Within r2SCAN, NaMoO3(IO3) (space group P2_1, no. 4) is found to have a calculated minimum vertical band gap in the presence of SOC of 2.79 eV. WPt2Cu intermetallic (space group P4/mmm, no. 123) was studied in r2SCAN, where its CIE 1976 lightness equals 80, its CIE 1976 a* coordinate equals 2, its CIELAB b* equals -4 and its metric chroma C*ab equals 4. Within r2SCAN, Ca3SiO (space group Imma) is found to have an energy above the ground-state hull of 0.0 meV atom⁻¹, an atomization energy per atom of 4.39 eV/atom and a ρ_calc of 2.63 g/cc. bismuthinite (Bi2S3) (-2.4% uniaxial deformation along [001]) was studied in r²SCAN+D3(BJ), where its atomic volume equals 24.8 Å3/atom. Experimentally, unstrained Bi2S3 (Pnma) has a volume of 25.35 Å³/atom (diffraction). Within r2SCAN, YTi2Pt2 intermetallic (space group I4/mmm, no. 139) is found to have a density of states at the Fermi energy including spin-orbit interaction of 0.77 per eV per atom and an atomization energy per atom with SOC of 5.71 eV/atom. the hexagonal Sc5Si3 (0001)/tetragonal K2PtCl4 (100) interface was studied in r²SCAN+rVV10, where its shortest distance across the interface equals 2.49 Å and its interfacial dipole energy equals 0.21 eV. ZrIr3 (space group P63/mmc) was studied in r2SCAN, where its unscreened plasma energy of the conduction electrons equals 5.36 eV, its lowest principal unscreened plasma frequency equals 5.21 eV, its lowest plasmon energy ħω_pl equals 13.36 eV, its fraction of incident sunlight absorbed by an opaque specimen equals 40 %, its daylight transmittance of a 10 nm film equals 18 % and its hyperbolic window width equals 0.00 eV. PbCd7Zn8Se8S8 (space group P1, no. 1) was studied in r2SCAN, where its ρ_calc equals 5.13 g/cc, its decomposition energy (negative if stable) equals 117 meV atom⁻¹ and its atomization energy per atom equals 2.80 eV/atom. Within r²SCAN+rVV10 and r²SCAN, Ga2TeSeS (space group Cc) is found to have a frequency of the strongest Raman-active phonon of 161 cm-1, an area percentage of the strongest Raman peak of 34, a Raman efficiency (strongest line) of 2400 ×10⁻⁹ per cm per sr, a total Raman efficiency S_tot of 7000 ×10⁻⁹ per cm per sr and an average electronic permittivity εel of 6.92. indium antimonide (In3Sb2) (space group P-3m1, no. 164) was studied in r²SCAN+rVV10, where its hyperbolic window width equals 0.00 eV and its average interband ε₂ between 800 and 2500 nm equals 35. Within HSE06, strontium cerium fluoride (SrCeF6) (space group Fm-3m, no. 225) is found to have a calculated band-gap energy of 5.58 eV. SrZnSi2N4 (space group I-4) (on the lattice of CaZnSi2N4) was studied in GLLB-SC, where its calculated minimum direct band gap equals 3.856 eV.